Calculated properties

cubic Ca8PtN4 (space group F-43m); hybrid DFT (HSE06); calculated lowest direct bandgap 0.88 eV; calculated energy gap including spin-orbit interaction 0.63 eV; calculated minimum vertical band gap in the presence of SOC 0.66 eV
orthorhombic C7H5N5O3 (space group Pnma); hybrid DFT (HSE06); calculated lowest direct bandgap 2.45 eV; calculated energy gap including spin-orbit interaction 2.45 eV
double perovskite Sr2CdTeO6; hybrid DFT (HSE06); calculated lowest direct bandgap 3.58 eV; calculated energy gap including spin-orbit interaction 3.53 eV; calculated minimum vertical band gap in the presence of SOC 3.58 eV [observed: band gap 3.8 eV (powder, diffuse reflectance)]
rhombohedral LiBiGe3Te5 (space group R3m); hybrid DFT (HSE06); calculated lowest direct bandgap 1.22 eV; calculated energy gap including spin-orbit interaction 0.27 eV
SrAg2CuCl6 (space group P1); hybrid DFT (HSE06); calculated lowest direct bandgap 1.84 eV
Zn7O2(AsO6)(AsO4) (space group Imma); hybrid DFT (HSE06); calculated lowest direct bandgap 2.67 eV; calculated energy gap including spin-orbit interaction 2.66 eV
orthorhombic PaTeClO6 (space group Imma); hybrid DFT (HSE06); calculated lowest direct bandgap 3.46 eV; calculated energy gap including spin-orbit interaction 3.52 eV; calculated minimum vertical band gap in the presence of SOC 3.52 eV
zinc-blende boron nitride; hybrid DFT (HSE06); calculated lowest direct bandgap 10.62 eV [observed: BN (hexagonal (layered), P63/mmc): smallest direct gap 6.42 eV (film, 300 K, photocurrent excitation spectroscopy)]
orthorhombic MgPt3O6 (space group Cmmm); hybrid DFT (HSE06); calculated lowest direct bandgap 1.37 eV; calculated energy gap including spin-orbit interaction 1.23 eV; calculated minimum vertical band gap in the presence of SOC 1.26 eV
orthorhombic BaGa2Te4 (space group Cccm); hybrid DFT (HSE06); calculated lowest direct bandgap 1.34 eV; calculated energy gap including spin-orbit interaction 0.94 eV; calculated minimum vertical band gap in the presence of SOC 1.26 eV
orthorhombic Sr2YCu2GaO7 (space group Ima2); DFT (r2SCAN); calculated lowest direct bandgap 1.22 eV
monoclinic Rb2HgTcCl6 (space group C2/m); hybrid DFT (HSE06); calculated lowest direct bandgap 2.49 eV
triclinic C6H6N4O8 (space group P-1); hybrid DFT (HSE06); calculated lowest direct bandgap 4.63 eV; calculated energy gap including spin-orbit interaction 4.55 eV
orthorhombic MgVO3 (space group Pnma); hybrid DFT (HSE06); calculated lowest direct bandgap 2.04 eV
rhombohedral LiPd2ScTe2 (space group R-3m); r2SCAN+rVV10; calculated lowest direct bandgap 0.49 eV
tetragonal Ag2HgGeSe4 (space group I-4); hybrid DFT (HSE06); calculated lowest direct bandgap 0.81 eV
trigonal AgRhMo2O8 (space group P-3m1); hybrid DFT (HSE06); calculated lowest direct bandgap 3.42 eV; calculated energy gap including spin-orbit interaction 3.27 eV
tetragonal Sr3GeO5 (space group P4/ncc); hybrid DFT (HSE06); calculated lowest direct bandgap 4.63 eV; calculated energy gap including spin-orbit interaction 4.63 eV
tetragonal BaCo4Sb2O12 (space group I4/m); hybrid DFT (HSE06); calculated lowest direct bandgap 3.75 eV; calculated energy gap including spin-orbit interaction 3.72 eV
monoclinic BiAsSe3 (space group P2_1/m); hybrid DFT (HSE06); calculated lowest direct bandgap 1.10 eV; calculated energy gap including spin-orbit interaction 0.30 eV; calculated minimum vertical band gap in the presence of SOC 0.77 eV
cubic LiAg3TiSe4 (space group P-43m); hybrid DFT (HSE06); calculated lowest direct bandgap 2.48 eV; calculated energy gap including spin-orbit interaction 2.09 eV
monoclinic CrVF5 (space group C2/c); hybrid DFT (HSE06); calculated lowest direct bandgap 2.28 eV
orthorhombic FrNdZnSe3 (space group Cmcm); r2SCAN+rVV10 (remark: 4f levels left out); calculated lowest direct bandgap 2.35 eV; calculated energy gap including spin-orbit interaction 2.23 eV; calculated minimum vertical band gap in the presence of SOC 2.23 eV
hexagonal CsRbAuH3 (space group P6_3/mmc); hybrid DFT (HSE06); calculated lowest direct bandgap 3.34 eV; calculated energy gap including spin-orbit interaction 2.96 eV; calculated minimum vertical band gap in the presence of SOC 3.27 eV